Sn$_2$La$_3$Ba (space group P4/nmm); GGA-PBE; maximum on-site magnetic moment 0.09 Bohr magnetons; saturation magnetisation μ_0M_s 0.02 T; abs((N_↑ − N_↓)/(N_↑ + N_↓)) at E$_F$ 10 %; energetic preference for ferromagnetism over the lowest-lying alternative ordering 2.8 meV per magnetic atom
double perovskite MoVSr$_2$O$_6$; r²SCAN; maximum on-site magnetic moment 1.30 Bohr magnetons; saturation magnetisation μ_0M_s 0.00 T; abs((N_↑ − N_↓)/(N_↑ + N_↓)) at E$_F$ 0.0 %; energetic preference for ferromagnetism over the lowest-lying alternative ordering -171 meV per magnetic atom
Al$_2$CuMn (space group I4/mmm); r²SCAN; maximum on-site magnetic moment 3.08 Bohr magnetons; saturation magnetisation μ_0M_s 0.00 T; abs((N_↑ − N_↓)/(N_↑ + N_↓)) at E$_F$ 0.0 %; energetic preference for ferromagnetism over the lowest-lying alternative ordering -165 meV per magnetic atom
CaMnGe (space group P4/nmm); r²SCAN; maximum on-site magnetic moment 3.91 Bohr magnetons; saturation magnetisation μ_0M_s 0.00 T; energetic preference for ferromagnetism over the lowest-lying alternative ordering -321.3 meV per magnetic atom [experimental value: ordered moment = 3.8 μB (powder, for Mn, neutron diffraction)]
Re$_2$Zr$_3$ (space group I4/mmm); r²SCAN (remark: the magnetic order is undecided); maximum on-site magnetic moment 0.24 Bohr magnetons; abs((N_↑ − N_↓)/(N_↑ + N_↓)) at E$_F$ 31 %
FeBe$_2$LiO$_4$ (space group I2$_1$2$_1$2$_1$); r2SCAN+U; maximum on-site magnetic moment 3.74 Bohr magnetons; saturation magnetisation μ_0M_s 0.00 T; energetic preference for ferromagnetism over the lowest-lying alternative ordering -11 meV per magnetic atom
MnGa2 (space group P4/mmm); r2SCAN+rVV10; maximum on-site magnetic moment 2.64 Bohr magnetons; saturation magnetisation μ_0M_s 0.00 T; abs((N_↑ − N_↓)/(N_↑ + N_↓)) at E$_F$ 0.0 %; energetic preference for ferromagnetism over the lowest-lying alternative ordering -27 meV per magnetic atom
WRuKO$_6$ (space group F-43m); r²SCAN; maximum on-site magnetic moment 1.19 Bohr magnetons; saturation magnetisation μ_0M_s 0.00 T; abs((N_↑ − N_↓)/(N_↑ + N_↓)) at E$_F$ 0.0 %; energetic preference for ferromagnetism over the lowest-lying alternative ordering -168.5 meV per magnetic atom
ordered Zr$_{0.75}$Ti$_{0.25}$Fe$_2$ (space group R3m); r²SCAN; maximum on-site magnetic moment 2.53 Bohr magnetons; saturation magnetisation μ_0M_s 0.94 T; abs((N_↑ − N_↓)/(N_↑ + N_↓)) at E$_F$ 4 %
PtCo$_3$ (space group Pmm2); r²SCAN; maximum on-site magnetic moment 2.08 Bohr magnetons; saturation magnetisation μ_0M_s 1.46 T; abs((N_↑ − N_↓)/(N_↑ + N_↓)) at E$_F$ 60 %; energetic preference for ferromagnetism over the lowest-lying alternative ordering 101.4 meV per magnetic atom [experimental value: PtCo3 (phase not stated): saturation magnetisation = 1.382 T]
CrMoCl6 (space group P-62m); r2SCAN+U; maximum on-site magnetic moment 2.70 Bohr magnetons; saturation magnetisation μ_0M_s 0.00 T; energetic preference for ferromagnetism over the lowest-lying alternative ordering -265 meV per magnetic atom
TlMn$_2$AsTe (space group P4/mmm); r2SCAN+rVV10; maximum on-site magnetic moment 3.99 Bohr magnetons; saturation magnetisation μ_0M_s 0.00 T; energetic preference for ferromagnetism over the lowest-lying alternative ordering -343.4 meV per magnetic atom